At the r²SCAN level, hexagonal Zr₅Pb₃S (No. 193) shows a shear modulus of 64.3 GPa, a Young's modulus of 162 GPa, a Poisson ratio of 0.26, a density of 9.39 g/cm³, a hydrostatic bulk modulus of 113 GPa and a universal anisotropy index of 0.04.

At the r²SCAN level, orthorhombic Zr₅Ga₆ (No. 65) shows a shear modulus of 75.8 GPa, a Young's modulus of 188 GPa, a Poisson ratio of 0.24, a density of 6.99 g/cm³, a hydrostatic bulk modulus of 119 GPa and a universal anisotropy index of 0.82.

At the r²SCAN level, hexagonal Ca₃AgGa₃Ge₂ (No. 189) shows a shear modulus of 42.9 GPa, a Young's modulus of 104 GPa, a Poisson ratio of 0.21, a density of 5.12 g/cm³, a hydrostatic bulk modulus of 59.6 GPa and a universal anisotropy index of 0.22.

At the r2SCAN+rVV10 level, monoclinic NbS₂Cl₂ (No. 12) shows a shear modulus of 18.7 GPa, a Young's modulus of 46.6 GPa, a Poisson ratio of 0.25, a density of 3.50 g/cm³, a hydrostatic bulk modulus of 23.6 GPa and a universal anisotropy index of 4.7. In experiments on it, the density is 3.45 g/cm³ (monoclinic, X-ray density).

According to r²SCAN, monoclinic ZnGa₁₂As₂Se₁₃ (No. 8) has a shear modulus of 19 GPa and a Young's modulus of 47 GPa.

At the r²SCAN level, trigonal Ca₂Zn₆Al (No. 164) shows a shear modulus of 13.3 GPa, a Young's modulus of 37.3 GPa, a Poisson ratio of 0.40, a density of 4.99 g/cm³, a hydrostatic bulk modulus of 62.3 GPa and a universal anisotropy index of 53.

At the PBEsol level, PaIr3B2 (P6/mmm) shows a shear modulus of 162 GPa and a Young's modulus of 411 GPa.

At the r2SCAN+U level, MnH2CPO6 (C2/m) shows a shear modulus of 17.2 GPa, a Young's modulus of 47.0 GPa, a Poisson ratio of 0.37, a density of 2.81 g/cm³, a hydrostatic bulk modulus of 56.0 GPa and a universal anisotropy index of 7.5.

According to r²SCAN, hexagonal Sc₄SbN₃ (No. 194) has a shear modulus of 96.6 GPa, a Young's modulus of 239 GPa, a Poisson ratio of 0.24, a density of 5.09 g/cm³, a hydrostatic bulk modulus of 153 GPa and a universal anisotropy index of 0.01.

According to r2SCAN+rVV10, monoclinic SrAgSbSe₃ (No. 11) has a shear modulus of 20.7 GPa, a Young's modulus of 53.7 GPa, a Poisson ratio of 0.29, a density of 5.86 g/cm³, a hydrostatic bulk modulus of 40.9 GPa and a universal anisotropy index of 1.4.

At the r2SCAN+rVV10 level, CoPtS4 (P2/m) shows a shear modulus of 43.4 GPa, a Young's modulus of 109 GPa, a Poisson ratio of 0.25, a density of 6.48 g/cm³, a hydrostatic bulk modulus of 59.8 GPa and a universal anisotropy index of 2.6.

At the r2SCAN+U level, monoclinic NiO(OH) (No. 8) shows a shear modulus of 51 GPa and a Young's modulus of 133 GPa.

At the r²SCAN level, tetragonal Ca₂Ir₄ZnGe₃ (No. 115) shows a shear modulus of 47.2 GPa, a Young's modulus of 128 GPa, a Poisson ratio of 0.36, a density of 10.5 g/cm³, a hydrostatic bulk modulus of 147 GPa and a universal anisotropy index of 0.20.

According to r2SCAN+U, triclinic HoCr₂O₅ (No. 2) has a shear modulus of 79 GPa and a Young's modulus of 204 GPa.

At the r²SCAN level, LSO (Lu₂SiO₅) shows a shear modulus of 68 GPa and a Young's modulus of 169 GPa. Experiment gives Lu2SiO5 (C2/c) a shear modulus of 71 GPa (polycrystal, 295 K, impulse excitation) and a Young's modulus of 176 GPa (polycrystal, 295 K, impulse excitation).

According to r²SCAN, gamma′-Ni₃Al has a shear modulus of 102 GPa, a Young's modulus of 261 GPa, a Poisson ratio of 0.28, a density of 7.69 g/cm³, a hydrostatic bulk modulus of 203 GPa and a universal anisotropy index of 1.4. As measured, it has a shear modulus of 77 GPa (γ', polycrystalline average), a Young's modulus of 203.1 GPa (L1_2), a Poisson's ratio of 0.305 (polycrystal, 298 K), a density of 7.4 g/cm³ (L12) and a bulk modulus of 171 GPa.